Calculated properties

HSE06 run on FeIr2 [I4/mmm, tetragonal] finished: theoretical band gap = 0.00 eV
r2SCAN+rVV10 run on AuSb5 [C2/m, monoclinic] finished: reflectance (450 nm) = 84 %, reflectance (550 nm) = 86 %, reflectance (633 nm) = 86 %, reflectance (650 nm) = 87 %
r2SCAN+rVV10 run on La4PSb2Se [P2/m, monoclinic] finished: nearest neighbours (La–P) = 3.05 Å, nearest neighbours (La–Se) = 3.11 Å, nearest neighbours (La–Sb) = 3.18 Å
r2SCAN run on AgCaO8Se2 [C2/m, monoclinic] finished: energy above hull = 34 meV/atom, cohesive energy = 3.85 eV/atom, density = 4.06 g/cm³
r2SCAN run on Rb2KNpF6 [P21/c] finished: site moments (Np) = 3.43 μB
r2SCAN+rVV10 run on InK3P2 [Ibam, orthorhombic], temp. 300 K finished: median free path (heat carriers) = 14 nm, median speed (heat carriers) = 1.8 km/s, median lifetime (heat carriers) = 7.4 ps
HSEsol run on cadmium diarsenide (CdAs2) [I4122, tetragonal] finished: net magnetic moment = 0.00 μB per atom
rVV10 run on Hf2NbS3Te3 [P3m1, trigonal], Sb on the Te site (SbTe) (site 2 of 3), on 1 of 12 sublattice sites finished: density of states within about 0.4 eV of the Fermi level = 0.473 states/eV per atom
PBEsol run on InGa3PBi3 [P3m1] finished: bulk modulus = 44 GPa
r2SCAN+SOC run on Ba3Nb2O18P4 [P-1, triclinic], holes finished: highest power factor over relaxation time (300 K) = 5.0 ×10¹⁰ W/(m K² s), highest power factor over relaxation time (600 K) = 6.2 ×10¹⁰ W/(m K² s)
evGW0@r2SCAN run on ZrAs2O6F2 [P-3m1], -1.2% uniaxial strain along [0001] finished: theoretical smallest direct gap = 7.286 eV
r2SCAN run on C3Hf4MoN2 [R-3m, rhombohedral] finished: mean Bader charge (Hf) = 2.09 e, mean Bader charge (Mo) = 1.43 e, mean Bader charge (C) = -1.99 e, mean Bader charge (N) = -1.92 e
HSE06 run on SrNdCuS3 [Pnma] (remark: 4f levels left out) finished: theoretical least direct gap = 2.11 eV [measured: band gap = 1.94 eV (powder, diffuse reflectance)]
r2SCAN run on YPtSi3 [P2/m] finished: plasma frequency = 3.82 eV, rms Fermi velocity = 6.76 ×10⁵ m/s, resistivity times mean free path = 24.5 ×10⁻¹⁶ Ω m², lowest plasma frequency = 2.39 eV, highest plasma frequency = 4.64 eV, resistivity times mean free path along best axis = 17.5 ×10⁻¹⁶ Ω m²
r2SCAN run on YP3O9 [P21/m] finished: electronic permittivity = 2.44, ionic permittivity = 3.12, refractive index = 1.56, birefringence = 0.023, reflectance below the gap = 0.048, electronic polarisability = 14.6 Å³ per formula unit
MACE-MPA-0 (machine-learned potential) run on GeMg4O8Si [F-43m, cubic] finished: lowest optical phonon at the zone centre (negative if imaginary) = 190.8 cm⁻¹
r2SCAN run on Ba4AgZr3O12 [Im-3m] finished: states at the Fermi level per eV per atom of its element (Ag 4d) = 1.03, states at the Fermi level per eV per atom of its element (Ba 5d) = 0.002, states at the Fermi level per eV per atom of its element (Zr 4d) = 0.062, states at the Fermi level per eV per atom of its element (O 2p) = 0.15
Tersoff (force field) run on zincblende zinc(II) oxide, ε_[001] = -2.4%, uniaxial finished: lowest optical phonon at the zone centre (negative if imaginary) = 575.2 cm⁻¹
r2SCAN+rVV10 run on CrH12N4O4Pd [I41/amd, tetragonal] finished: bulk modulus = 35 GPa
r2SCAN+rVV10 with HSE06 band edges run on P-6m2 WC(10-10) on F-43m GaSb(100) (remark: this method failed a lab check: a barrier's change between two metals on one substrate) finished: electron barrier = 0.584 eV, hole barrier = 0.0299 eV
r2SCAN with HSE06 band edges run on YGe contact on ZnS(110) (remark: this method failed its lab check) finished: electron barrier = 0.94 eV, hole barrier = 2.42 eV
r2SCAN run on FePtRuV [Pmmm, orthorhombic] finished: states at Fermi level with spin-orbit coupling = 0.70 per eV per atom, cohesive energy with spin-orbit coupling = 5.46 eV/atom
r2SCAN+rVV10 shifted to the HSE06 gap run on Br3Cl3INb3S [P3m1, trigonal] finished: refractive index at 589 nm (across c) = 2.38, refractive index at 589 nm (along c) = 2.62
PET-MAD-S 1.6+D3(BJ) (machine-learned potential) run on Fr2H6Zr [P-3m1, trigonal] finished: formation energy = -0.10 eV per atom
r2SCAN+rVV10 run on Br6KNaPb2 [R3, rhombohedral] finished: energy above hull = 51 meV/atom, cohesive energy = 3.07 eV/atom, density = 4.53 g/cm³, formation energy with spin-orbit coupling = -1.298 eV/atom
r2SCAN shifted to the HSE06 gap run on Mg4N12OP6 [I-43m, cubic] finished: refractive index at long wavelengths = 1.88, electronic permittivity = 3.53, refractive index at 589 nm = 1.90, Abbe number = 50, onset of direct absorption at 1 per μm = 6.01 eV, theoretical onset above band gap = 0.71 eV
r2SCAN+rVV10 run on Ac3NpRb4Te8 [R-3m, rhombohedral] finished: field gradient Vzz (Ac) = 6.01 ×10²¹ V/m², field gradient's asymmetry (Ac) = 0.35
r2SCAN+rVV10 run on Pm-3m SrZrO3(100) on C2/m Ga2O3(100) finished: work of separation = 1.95 J/m², shortest distance across = 1.99 Å, interface dipole = -1.65 eV
r2SCAN run on A15 SiW3, (211) surface plane finished: work function = 4.37 eV
r2SCAN run on non-crystalline zirconium-titanium-nitrogen (72 at.% Zr, 18 at.% Ti and 10 at.% N) (remark: a learned potential made the glass; some cells are partly ordered) finished: Kubo-Greenwood resistivity at 300 K = 177 μΩ cm
r2SCAN run on ZnZr4 [I4/m, tetragonal] finished: net magnetic moment = 0.09 μB per atom
r2SCAN run on CrIr6Mn [P4/mmm, tetragonal] finished: permittivity at 633 nm (ε1) = 5.6, permittivity at 633 nm (ε2) = 42